## SiGe (space group R-3m), +1% equibiaxial strain in (11-20)
GFN1-xTB (tight binding) results
remark: without LO-TO splitting
highest phonon wavenumber at q = 0 (without LO–TO splitting): 426 cm⁻¹
experimental value: Si0.5Ge0.5 (diamond-type random alloy, Fd-3m): highest zone-centre phonon = 490 cm⁻¹ (film, 300 K, Raman scattering)

## La2CaSnO6 (space group R-3)
r2SCAN results
remark: without LO-TO splitting
highest phonon wavenumber at q = 0 (without LO–TO splitting): 648 cm⁻¹

## Au3Ag2 (space group I4/mmm)
PET-OMAD-S (machine-learned potential) results
remark: without LO-TO splitting
highest phonon wavenumber at q = 0 (without LO–TO splitting): 153 cm⁻¹

## calcium disilicide (space group P4332), lattice fixed to that of SrSi2
PBEsol results
remark: without LO-TO splitting
highest phonon wavenumber at q = 0 (without LO–TO splitting): 406 cm⁻¹
experimental value: unstrained CaSi2 (layered Zintl phase, R-3m): highest zone-centre phonon = 415 cm⁻¹ (powder, Raman spectroscopy)

## AgCd2GaO4 (space group I-42m)
r2SCAN results
remark: without LO-TO splitting
highest phonon wavenumber at q = 0 (without LO–TO splitting): 645 cm⁻¹

## sodium pentafluoroantimonate(III) (space group P212121)
r2SCAN results
remark: without LO-TO splitting
highest phonon wavenumber at q = 0 (without LO–TO splitting): 521 cm⁻¹

## GaAlIn2Sb4 (space group Cm)
PBEsol results
remark: without LO-TO splitting
highest phonon wavenumber at q = 0 (without LO–TO splitting): 304 cm⁻¹

## Zn2GeF6 (space group P-31m)
r2SCAN results
remark: has imaginary modes; without LO-TO splitting
highest phonon wavenumber at q = 0 (without LO–TO splitting): 443 cm⁻¹

## SrAg2GeP (space group I4mm)
PBEsol results
remark: without LO-TO splitting
highest phonon wavenumber at q = 0 (without LO–TO splitting): 320 cm⁻¹

## Cd6HgSe7 (space group R3m)
Stillinger-Weber (force field) results
remark: without LO-TO splitting
highest phonon wavenumber at q = 0 (without LO–TO splitting): 259 cm⁻¹

## GaAl3PAs3 (space group Amm2), -3% equibiaxial strain in (001)
r2SCAN results
remark: without LO-TO splitting
highest phonon wavenumber at q = 0 (without LO–TO splitting): 426 cm⁻¹

## Pb3Mo2O9 (space group R-3m)
r2SCANh results
remark: without LO-TO splitting
highest phonon wavenumber at q = 0 (without LO–TO splitting): 861 cm⁻¹

## Zr2InN (space group Cmcm)
PET-OMAD-S (machine-learned potential) results
remark: without LO-TO splitting
highest phonon wavenumber at q = 0 (without LO–TO splitting): 518 cm⁻¹

## rubidium hexafluorobromate(V) (space group R-3m)
r2SCAN results
remark: has imaginary modes; without LO-TO splitting
highest phonon wavenumber at q = 0 (without LO–TO splitting): 563 cm⁻¹
experimental value: RbBrF6 (R-3): highest zone-centre phonon = 564 cm⁻¹ (powder, Raman spectroscopy at room temperature)

## TiRu2Ni (space group P4/mmm)
HSE06 results
remark: without LO-TO splitting
highest phonon wavenumber at q = 0 (without LO–TO splitting): 255 cm⁻¹

## zinc silicate-III, +1.5% shear, axes [001] and [010]
HSE06 results
remark: without LO-TO splitting
highest phonon wavenumber at q = 0 (without LO–TO splitting): 1035 cm⁻¹

## Sr3InO (space group Pm-3m)
r2SCAN results
remark: without LO-TO splitting
highest phonon wavenumber at q = 0 (without LO–TO splitting): 228 cm⁻¹

## Rb2HfBrCl5 (space group I4mm)
r2SCAN+rVV10 results
remark: without LO-TO splitting
highest phonon wavenumber at q = 0 (without LO–TO splitting): 330 cm⁻¹

## Ca3MgPSbI2 (space group Pm), lattice fixed to that of Ca3MgPAsI2
PBEsol results
remark: without LO-TO splitting
highest phonon wavenumber at q = 0 (without LO–TO splitting): 308 cm⁻¹

## bilayer Ruddlesden–Popper La3Ni2O7 (space group Cmcm)
r2SCAN+U results
remark: without LO-TO splitting
highest phonon wavenumber at q = 0 (without LO–TO splitting): 614 cm⁻¹

## orthorhombic cadmium diphosphide
PBEsol results
remark: without LO-TO splitting
highest phonon wavenumber at q = 0 (without LO–TO splitting): 460 cm⁻¹
experimental value: CdP2 (P43212): highest zone-centre phonon = 465.7 cm⁻¹ (single crystal, infrared reflectance)

## Ti2MnPt2CuSn2 (space group P-4m2)
PBEsol results
remark: without LO-TO splitting
highest phonon wavenumber at q = 0 (without LO–TO splitting): 271 cm⁻¹

## Na2Gd3VW4O20 (space group I-4)
r2SCAN results
remark: without LO-TO splitting
highest phonon wavenumber at q = 0 (without LO–TO splitting): 937 cm⁻¹

## GaAl5SbAs5 (space group P3m1), -4.5% equibiaxial strain in (0001)
r2SCAN results
remark: without LO-TO splitting
highest phonon wavenumber at q = 0 (without LO–TO splitting): 415 cm⁻¹

## CaYF5 (space group C2/c)
r2SCAN results
remark: has imaginary modes; without LO-TO splitting
highest phonon wavenumber at q = 0 (without LO–TO splitting): 476 cm⁻¹

## CaCuAs (space group P63/mmc)
PET-OMAD-S (machine-learned potential) results
remark: without LO-TO splitting
highest phonon wavenumber at q = 0 (without LO–TO splitting): 241 cm⁻¹

## Ba2TlSbO6 (space group P4/mmm)
MACE-MPA-0 (machine-learned potential) results
remark: without LO-TO splitting
highest phonon wavenumber at q = 0 (without LO–TO splitting): 649 cm⁻¹

## AgLa2Y (space group I-4m2)
HSE06 results
remark: without LO-TO splitting
highest phonon wavenumber at q = 0 (without LO–TO splitting): 120 cm⁻¹

## SiCl2F3I (space group Cmce)
rVV10 results
remark: without LO-TO splitting
highest phonon wavenumber at q = 0 (without LO–TO splitting): 958 cm⁻¹

## TaNbNi (space group Ima2)
SevenNet-0 (machine-learned potential) results
remark: without LO-TO splitting
highest phonon wavenumber at q = 0 (without LO–TO splitting): 294 cm⁻¹

## LaCoH6 (space group R-3m), -1.5% biaxial (0001) strain at constant perpendicular cell length
LDA results
remark: without LO-TO splitting
highest phonon wavenumber at q = 0 (without LO–TO splitting): 1963 cm⁻¹

## FeIr2Mg3 (space group P4/mmm)
HSE06 results
remark: not the ground state; without LO-TO splitting
highest phonon wavenumber at q = 0 (without LO–TO splitting): 380 cm⁻¹